DFT results

r2SCAN+rVV10 shifted to the HSE06 gap predicts that CdCl6 in P-1 has a n at 589 nm along the indicatrix axis 32° from the crystallographic c axis of 1.70, an index of refraction at 30° to the a-axis for a wavelength of 589 nm of 1.72 and a n(589 nm) at 29° from the b axis of 2.49.
r2SCAN gives ordered Sc$_2$CuGa$_{0.5}$Al$_{0.5}$ in R-3m a principal component of the electric field gradient at the copper site of 0.54 ×10²¹ V/m², a Cu quadrupolar asymmetry parameter η$_Q$ of 0.00, an abs(C$_Q$) for Cu of 2.89 MHz, a highest Cu NQR frequency of 1.45 MHz, a principal component of the electric field gradient at the gallium site of 0.82 ×10²¹ V/m² and a Ga quadrupolar asymmetry parameter η$_Q$ of 0.00.
r2SCAN+rVV10 gives C17H15ClO2 in P21 a mean net atomic charge of C from Bader analysis of 0.10 e, a mean net atomic charge of H from Bader analysis of 0.06 e, a mean net atomic charge of O from Bader analysis of -1.18 e and a mean net atomic charge of Cl from Bader analysis of -0.25 e.
HSE06 predicts that Rb$_3$Tl$_3$CoF$_8$ in R-3m has a calculated energy gap of 3.69 eV.
r2SCAN predicts that Sc$_6$NiRh$_5$ in Immm has a principal component of the electric field gradient at the nickel site of -0.32 ×10²¹ V/m², a Ni quadrupolar asymmetry parameter η$_Q$ of 0.23, an abs(C$_Q$) for Ni of 1.25 MHz and a highest Ni NQR frequency of 0.632 MHz.
r2SCAN+rVV10 gives boron trichloride in P6$_3$/m a B$_0$ of 8 GPa.
r2SCAN+rVV10 predicts that Ar(100) (Fm-3m)/ZnGeAs$_2$(100) (I-42d) has a separation work of 0.0789 J m⁻², a shortest interatomic distance across the interface of 3.40 angstrom and a dipole-induced potential shift at the interface of -0.195 eV.
r2SCAN+rVV10 gives NaTlS$_3$ in Cm a nearest-neighbour S–S distance of 2.10 angstrom, a shortest Na–S bond length of 2.81 angstrom and a shortest Tl–S bond length of 3.06 angstrom.
r2SCAN predicts that the (111) surface of C15 LaMg2 in Fd-3m (ending in half a plane of Mg over La) has a Δz of surface Mg (positive away from the slab center) of -0.22 angstrom.
r2SCAN gives Ti$_2$Co$_2$Ir$_2$ZnAl in P-4m2 a volume scaling exponent of the magnetic moment of 1.89 and a hydrostatic bulk modulus of 202 GPa.
r2SCAN predicts that La$_8$AuAl$_2$ in C2/m has an elastic tensor component C$_{11}$ of 47.6 GPa, an elastic tensor component C$_{12}$ of 28.6 GPa, an elastic tensor component C$_{13}$ of 24.4 GPa, an elastic tensor component C$_{22}$ of 69.2 GPa, an elastic tensor component C$_{23}$ of 36.0 GPa and an elastic tensor component C$_{33}$ of 57.3 GPa.
r2SCAN gives Sc3CrRu4 in P4/mmm a net magnetization of 0.00 μ_B/atom.
r2SCAN gives Zr$_2$VPd$_4$As$_4$ in Pm a shortest Pd–As bond length of 2.47 angstrom, a shortest V–As bond length of 2.49 angstrom and a shortest Zr–As bond length of 2.75 angstrom.
r2SCAN predicts that Nb$_2$P$_4$O$_{15}$ in P2$_1$ has an electron DOS mass m$_{de}$ of 5.5 m₀, a N$_c$ at 300 K of 3.3e+20 cm^-3, a spacing of the two lowest CBs of 0.05 eV, a valence-band hole effective mass of 30 m₀, a hole DOS effective mass of 14 m₀ and an effective density of states in the valence band at 300 K of 1.3e+21 cm^-3.
r2SCAN+U gives TlCu$_5$V$_3$O$_{13}$ in P-1 a hull distance of 3 meV per atom, a ρ of 5.47 g cm⁻³ and an energy of formation including the spin-orbit interaction of -1.560 eV/atom.
r2SCAN+U gives Ba3Cr2O8 in Cc a dE_g/dP of -3.7 meV/GPa, a calculated hydrostatic deformation potential of the gap (dE_g/dlnV) of 0.29 eV, a calculated dE_g^dir/d ln V of 0.22 eV, a volume scaling exponent of the magnetic moment of 0.14 and a hydrostatic bulk modulus of 77.8 GPa.
r2SCAN predicts that α-zinc metaphosphate (at T = 600 K) has a cutoff frequency for 50% of the phonon heat transport in 100 nm grains of 163 1/cm and a cutoff frequency for 90% of the phonon heat transport in 100 nm grains of 959 1/cm.
r2SCAN+rVV10 predicts that PtCoO$_2$(0001) (R-3m)/Ta$_2$O$_5$(100) (C2/c) (remark: this method failed a lab check: work of separation) has a separation work of 2.72 J m⁻².
r2SCAN+rVV10, corrected for spin-orbit coupling predicts that Cs$_3$Bi$_2$I$_6$Cl$_3$ in P-3m1 has a heat of formation of -1.27 eV/atom.
r2SCAN+U+rVV10 predicts that K2Cu2MnCl6 in C2/m has a K 3p PDOS per atom integrated over occupied states of 6.0, a band center ε_3p − E$_{VBM}$ of occupied K states of -13.49 eV, a Cu 3d PDOS per atom integrated over occupied states of 9.8, a band center ε_3d − E$_{VBM}$ of occupied Cu states of -0.96 eV, a Mn 3d PDOS per atom integrated over occupied states of 5.2 and a band center ε_3d − E$_{VBM}$ of occupied Mn states of -4.03 eV.
r2SCAN+rVV10 gives Ta(110) (Im-3m)/ZnSiAs$_2$(101) (I-42d) a shortest interatomic distance across the interface of 2.53 angstrom and a dipole-induced potential shift at the interface of 0.416 eV.
PBEsol gives ScBiS$_3$ in P-1 an effective mass of electrons of 1.64 m₀.
r2SCAN predicts that MoPt in Pmma has a unit-cell edge length a of 4.476 angstrom, a b of 2.730 angstrom, a c of 4.951 angstrom, a ρ of 15.97 g cm⁻³ and a mean distance to the closest neighbouring atom of 2.730 angstrom. Measurements on it find a = 4.475, b = 2.729, c = 4.914 Å (on the paper's own axes). Measurements on MoPt (phase not stated) find a density of 15.7 g/cm³ (approximate).
r2SCAN+rVV10 shifted to the HSE06 gap predicts that GaHfCl$_5$ in C2/c has a n at 589 nm along the indicatrix axis 13° from the crystallographic c axis of 1.95, an index of refraction at 36° to the a-axis for a wavelength of 589 nm of 2.07 and a b-axis refractive index at 589 nm of 2.08.
HSE06 gives PbMnTeO6 in P312 a calculated energy gap of 2.57 eV.
LAK predicts that Hf6VSb2 in P-62m (at 6 GPa) has a density of states within about 0.2 eV of the Fermi energy of 0.663 states/eV per atom.
r2SCAN+rVV10 predicts that amorphous Si54B46 oxynitride with 10% N (remark: a learned potential made the glass) has a harmonic specific heat at 100 K of 0.287 J/g·K, a harmonic specific heat at 150 K of 0.439 J/g·K, a harmonic specific heat at 200 K of 0.573 J/g·K, a harmonic specific heat at 250 K of 0.689 J/g·K, a harmonic specific heat at 300 K of 0.790 J/g·K and a harmonic specific heat at 400 K of 0.950 J/g·K.
r2SCAN+U gives Ni2PdF6 in P-31m (at 300 K) a force from third-order IFCs as % of that from second-order IFCs at classical thermal displacements of 21, a percentage of the inverse lifetime of heat-carrying phonons due to four-phonon collisions of 7 and a percent of lattice heat conduction due to interband phonon tunneling of 2.
r2SCAN+U+rVV10 gives manganese(IV) carbonate in R-3 a magnetic moment on the manganese atom of 2.72 μ_B.
r2SCAN+U+rVV10 gives LiMo$_2$O$_4$(010) surface in Imma an E$_{vac}$ − E$_F$ of 3.95 eV.
r2SCAN predicts that ScFeCo in Imma has a B$_0$ of 130 GPa.
r2SCAN gives TlNbO(P2O7) in P21/c a shortest P–O bond length of 1.48 angstrom, a shortest Nb–O bond length of 1.74 angstrom and a shortest Tl–O bond length of 2.57 angstrom.